Calculated properties

[DFT-r2SCAN] K₃Bi₃SnO₈ (R3̄m): formation energy from the elements = -1.48 eV/atom
[N12-SX] FeSi-type RuSi (P213), +2.4% uniaxial strain along [110]: calculated band-gap energy = 0.78 eV; vs expt.: unstrained RuSi (P213): band gap 0.31 eV (activated resistivity)
[DFT-r2SCAN] Ga₂AlB₂P₅ (R3m): harmonic mean of the directional hole effective masses = 0.364 m_e
[DFT-HSE06] K₂CaMgH₆ (Fm3̄m): calculated band-gap energy = 4.36 eV
[r2SCAN+U] Cu₃Mn₃O₈ (P4₃2₁2): magnetic moment per atom = 0.57 μ_B/atom
[DFT-r2SCAN] KNi₂S₂ (I4/mmm): Ni-3d N(E_F) per eV per Ni atom = 0.83, S-3p N(E_F) per eV per S atom = 0.53
[DFT-r2SCAN] MgS (P6₃mc): shear modulus = 21.2 GPa, modulus of elasticity = 56.9 GPa, Poisson's ratio (μ) = 0.34, density = 2.06 g/cm3, modulus of hydrostatic compression = 59.9 GPa, A_U = 0.14; vs expt.: MgS (Fm-3m): bulk modulus 78.9 GPa (powder, high-pressure equation of state); MgS (NaCl type, Fm-3m): density 2.66 g/cm³
[DFT-HSE06] NbWO₄ (Cmmm) (remark: doubtful: it includes the strain energy of another functional's geometry): formation energy from the elements = -2.15 eV/atom
[DFT-r2SCAN] K2NiF4-type Ba₂RuO₄ (I4/mmm) (remark: the magnetic order is undecided): maximum on-site magnetic moment = 1.14 μB, magnetisation μ_0M = 0.22 T, modulus of the electron spin polarization P(E_F) = 92 %, lowest energy among non-FM spin configurations, referenced to FM = 2 meV per magnetic atom
[r2SCAN+rVV10] Hg₄CdTe₅ (P3m1), neutral V_Cd defect, Wyckoff 1b, x = 1/3, y = 2/3, z = 0.1, under cadmium-rich conditions: defect formation energy without geometry optimisation = 2.83 eV
[r2SCAN+rVV10] Ba₃SiS₅ (Pnma), 600 K: lattice contribution to the thermal conductivity along a within one grain of size 100 nm = 0.52 W/m-K, lattice thermal conductivity κ_L of an individual 100 nm crystallite along the b axis = 0.64 W/m-K, intragrain lattice thermal conductivity along c for a grain size of 100 nm = 0.58 W/m-K
[DFT-r2SCAN] Ni4AuGa (C2/m): DOS(E_F) = 0.96 per eV per atom
[DFT-r2SCAN] TlLuS₂ (R3̄m): C11 = 98.9 GPa, C12 = 26.3 GPa, C13 = 31.3 GPa, C33 = 96.2 GPa, C44 = 28.7 GPa, C14 = 10.2 GPa
[r2SCAN+rVV10] MnPt₂Te₆ (C2/m): magnetic moment per atom = 0.36 μ_B/atom
[DFT-r2SCAN] CaRh₂B₂ (Fddd): calculated band-gap energy = 0.00 eV
[DFT-r2SCAN] Mg₂Sb (P4/nmm): ε_2 at 3 eV excluding the intraband (Drude) term = 17, ε_2 at 5 eV excluding the intraband (Drude) term = 6.1
[DFT-r2SCAN] Bi7As9O24 (P1): mean atomic volume = 16.1 Å³ per atom
[DFT-r2SCAN] Sr₂AuIn₇ (P4̄m2): Re(ε) at 633 nm = -4.7, imaginary dielectric function ε_2(633 nm) = 26
[DFT-r2SCAN] CaB₅O₇F₃ (Cmc2₁): formation energy from the elements = -2.94 eV/atom
[r2SCAN+U] RbNaPuCl6 (P-31c): occupied Cl 3p band center relative to the valence band maximum = -1.24 eV
[DD-RSH-CAM] alpha-AgGaO2 (R-3m), O vacancy (remark: further charges may be stable): (2+/1+) thermodynamic transition level above the valence band edge = 1.43 eV, (2+/1+) thermodynamic transition level below the conduction band edge = 1.21 eV, (1+/0) thermodynamic transition level above the valence band edge = 1.97 eV, (1+/0) thermodynamic transition level below the conduction band edge = 0.66 eV
[DFT-r2SCAN] ScRhGe (P6̄2m), (101̄0) facet, outermost layer Sc, subsurface Ge: work function Φ = 3.78 eV
[r2SCAN with HSE06 band edges] RhAs₂ (P2₁/c), Hᵢ defect, under the most favorable growth conditions for the defect (remark: further charges may be stable): formation energy (charge +1, Fermi level at VBM) = 1.30 eV, formation energy (charge -1, Fermi level at VBM) = 2.68 eV
[DFT-r2SCAN] BaAgGa₁₁ (C2/m): ρλ along the worst axis = 16.7 ×10⁻¹⁶ Ω m²
[r2SCAN+rVV10] InSn₂Se₄ (I4̄2d), 300 K: 50% thermal conductivity accumulation frequency = 23 cm^-1, 90% thermal conductivity accumulation frequency = 75 cm^-1
[r2SCAN+rVV10] film of Mg(101̄1) on InGaP₂(100) [zincblende (110)]: minimum interfacial distance = 2.57 Å, interfacial dipole shift = -0.661 eV
[DFT-r2SCAN] Zn₂GeAs₄ (Pnma), 300 K: 100 × F_cubic/F_harmonic at classical thermal displacements = 18, percent of heat-carrying phonon scattering due to four-phonon processes = 7, coherence contribution to lattice thermal conductivity in percent = 4
[r2SCAN+rVV10] Ta₂NiTe₅ (Cmcm): formation energy from the elements = -0.40 eV/atom
[DFT-HSE06] Sr₃Ga₂As₄ (C2/c): calculated smallest direct band-gap energy E_g,dir = 1.46 eV, calculated SOC-corrected band gap = 1.32 eV
[rev-vdW-DF2] A15 Ti3Ir (Pm-3n): formation energy from the elements = -0.58 eV/atom
[r2SCAN+rVV10] a-SiNH (atomic ratio Si:N:H = 49:11:40, mass density 1.806 g cm⁻³) (remark: a learned potential made the glass): clamped-ion relative permittivity = 6.63, total static dielectric constant = 8.42
[TASK] La₂Pt₄InPb₃ (P4̄m2): average DOS within approximately ±0.2 eV of the Fermi level = 0.457 states/eV per atom